Calculated properties

Mo2Ta2S3Te5 (P3m1) was studied in r2SCAN, where its DOS near E_F (about ±0.4 eV) equals 0.348 states/eV per atom, its electron spin polarization in an energy window around E_F equals -5.32 % and its maximum local spin moment equals 0.413 Bohr magnetons.
tetragonal IrPdGa₂ (No. 123) was studied in r2SCAN, where its unscreened plasma energy of the conduction electrons equals 6.26 eV, its unscreened plasma energy (minimum over polarisation directions) equals 5.53 eV, its lowest plasmon excitation energy equals 18.67 eV, its fraction of incident sunlight absorbed by an opaque specimen equals 43 %, its fraction of daylight transmitted by a 10-nm-thick film equals 28 % and its width of the hyperbolic frequency range equals 0.00 eV.
LaAg2Ga2 (I4/mmm) was studied in LDA, where its DOS near E_F (about ±0.2 eV) equals 0.563 states/eV per atom.
cubic PuRh₃ (No. 221) was studied in r2SCAN (remark: doubtful), where its ΔE_f equals 0.03 eV/atom. In experiments on it, the formation enthalpy is -198 kJ/mol (298 K, Knudsen effusion mass spectrometry).
1T-Sc₂CCl₂ was studied in r2SCAN, where its mass per unit volume equals 3.06 g/cc, its E_hull (compound itself excluded from the hull) equals -60 meV/atom and its cohesion energy equals 5.48 eV/atom.
Within r2SCAN with spin–orbit coupling, electrons in the conduction band of orthorhombic Na₂SO₄ (No. 63) is found to have a thermopower S with 1e+18 carriers/cm³ at 300 K of -411 uV/K, a thermopower S with 1e+19 carriers/cm³ at 300 K of -219 uV/K and a thermopower S with 1e+20 carriers/cm³ at 300 K of -72 uV/K.
Within r2SCAN, trigonal Mg₃Pd₄Al₂ (No. 164) is found to have an ε_1 at 633 nm of -8.2 and an ε_2 at 633 nm of 4.9.
Within r2SCAN with HSE06 band edges, the amorphous ZrO₂–crystalline Nb₃W interface, with 4.5 O/nm² at the interface (remark: a learned potential made the glass; doubtful) is found to have an E_F − E_v at the interface of 3.958 eV.
Within HSE06, monoclinic TiTa₂Se₄ (No. 12) (remark: doubtful: it includes the strain energy of another functional's geometry) is found to have a ΔE_f of -1.06 eV/atom.
Within r2SCAN, rhombohedral La₂MgNi₁₆ (No. 160) is found to have an electronic DOS at the Fermi energy of 1.03 per eV per atom.
Within r2SCAN+rVV10, LaSbSe (Imm2) is found to have an interband imaginary permittivity ε″ at 0.5 eV of 90, an interband imaginary permittivity ε″ at 0.75 eV of 11, an interband imaginary permittivity ε″ at 1 eV of 8.7, an interband imaginary permittivity ε″ at 1.25 eV of 12, an interband imaginary permittivity ε″ at 1.5 eV of 6.2 and an interband imaginary permittivity ε″ at 2 eV of 3.8.
SrPO3F (P21/c) was studied in r2SCAN, where its rms displacement of Sr along the a axis at 298 K equals 0.094 Å, its r.m.s. amplitude of vibration of strontium parallel to the b axis at 298 K equals 0.082 Å, its Sr c-axis RMS displacement at 298 K equals 0.091 Å, its rms displacement of P along the a axis at 298 K equals 0.080 Å, its r.m.s. amplitude of vibration of phosphorus parallel to the b axis at 298 K equals 0.078 Å and its P c-axis RMS displacement at 298 K equals 0.082 Å.
Within r2SCAN+rVV10, the (11-21) surface of Ge2Sb2S5 (P-3m1) (ending in S over Ge) is found to have a scalar surface stress ½ Tr f (positive if tensile) of 0.4 N/m.
Within GW (G0W0@r2SCAN), Ba3(BO3)2 (R-3c) is found to have a calculated E_g of 6.88 eV.
Within HSE06, ilmenite NiTiO₃ (No. 148) (-1.5% uniaxial strain along [0001]) (remark: not the ground state) is found to have a V/N of 10.0 Å³/atom. In experiments on unstrained NiTiO3 (R-3), the volume is 10.08 Å³/atom (diffraction).
monoclinic Fr₃BiF₇ (No. 8) was studied in r2SCAN shifted to the HSE06 gap, where its 589 nm absorption coefficient due to k-conserving transitions equals 0.00 per μm.
Holes in the valence band of tetragonal La₂Ag₂O₂SeS (No. 99) was studied in r2SCAN with spin–orbit coupling, where its largest ratio of power factor to scattering time at 300 K with a thermopower of at least 100 μV/K in magnitude equals 7.0 ×10¹⁰ W/(m K² s).
monoclinic HfSn₂PtS₈ (No. 12) (+3% biaxial strain in the (100) plane) was studied in PBEsol, where its V/N equals 22.9 Å³/atom.
Within r2SCAN+rVV10, the Cmcm SrSn (111)/Fm-3m Rb₂S (110) interface is found to have a minimum distance across the interface d_min of 2.95 Å and an interface dipole barrier of 1.80 eV.
monoclinic Sc₃Cu₂Al₄ (No. 12) was studied in r2SCAN, where its C11 equals 175 GPa, its C12 equals 59.7 GPa, its C13 equals 42.5 GPa, its C22 equals 205 GPa, its C23 equals 51.8 GPa and its C33 equals 166 GPa.
Li4SrN2 (I41/amd) (at 300 K) was studied in r2SCAN, where its a-axis phonon thermal conductivity κ_ph equals 10 W m⁻¹ K⁻¹, its κ_L along b equals 10 W m⁻¹ K⁻¹ and its phonon thermal conductivity parallel to c equals 3.6 W m⁻¹ K⁻¹.
orthorhombic Pd₂SnSi (No. 26) was studied in HSE06, where its calculated E_g equals 0.00 eV.
monoclinic In₂O₃ (No. 12) (at 10 GPa) was studied in PBEsol, where its m_e* equals 0.15 m₀. As measured, In2O3 (cubic, Ia-3) at ambient pressure has an electron mass of 0.3 m_e.
Within LDA, monoclinic SiAs (C2/m) (at 3 GPa) is found to have a V/N of 19.9 Å³/atom.
Electrons in the conduction band of monoclinic Zn(N₃)₂ (No. 5) was studied in r2SCAN with spin–orbit coupling, where its highest power factor normalised by the relaxation time at 300 K equals 11 ×10¹⁰ W/(m K² s), its highest power factor normalised by the relaxation time at 600 K equals 17 ×10¹⁰ W/(m K² s) and its highest power factor normalised by the relaxation time at 900 K equals 19 ×10¹⁰ W/(m K² s).
tetragonal TaNbMn₂ (No. 123) was studied in r2SCAN, where its interband imaginary permittivity ε″ at 3 eV equals 29 and its interband imaginary permittivity ε″ at 5 eV equals 17.
Within PET-OMat-S+D3(BJ) (machine-learned potential), the neutral point defect V_Sb (site 2 of 4) in trigonal Bi₂Sb₄Se₃Te₆ (No. 156) (45-atom cell, from the pure elements) is found to have a formation energy E_f of 1.43 eV.
Within r2SCAN, triclinic Dy₂Cu(SO₄)₂(TeO₃)₂ (No. 2) (at 300 K) is found to have an ω at 50% κ_ph accumulation (100 nm grains) of 53 cm-1 and an ω at 90% κ_ph accumulation (100 nm grains) of 263 cm-1.
orthorhombic SnO (No. 31) was studied in r2SCAN+rVV10 shifted to the HSE06 gap, where its calculated absorption onset energy minus bandgap equals 0.69 eV, its direct optical absorption onset E_onset at 10 μm⁻¹ equals 3.02 eV, its 589 nm absorption coefficient due to k-conserving transitions equals 0.00 per μm and its photovoltaic efficiency limit of a 0.5 μm film from direct optical transitions equals 5.3 %.
Within r2SCAN shifted to the HSE06 gap, orthorhombic Mg₂PdO₄ (No. 74) is found to have a calculated absorption onset energy minus bandgap of 0.69 eV, a direct optical absorption onset E_onset at 10 μm⁻¹ of 3.66 eV, a 589 nm absorption coefficient due to k-conserving transitions of 0.00 per μm and a photovoltaic efficiency limit of a 0.5 μm film from direct optical transitions of 2.9 %.
Within r2SCAN, Nd2CoS (R-3m) (remark: 4f levels left out) is found to have a calculated E_g of 0.00 eV.
Within WC, CdZnSeTe (R3m) is found to have a ΔE_f of -0.43 eV/atom.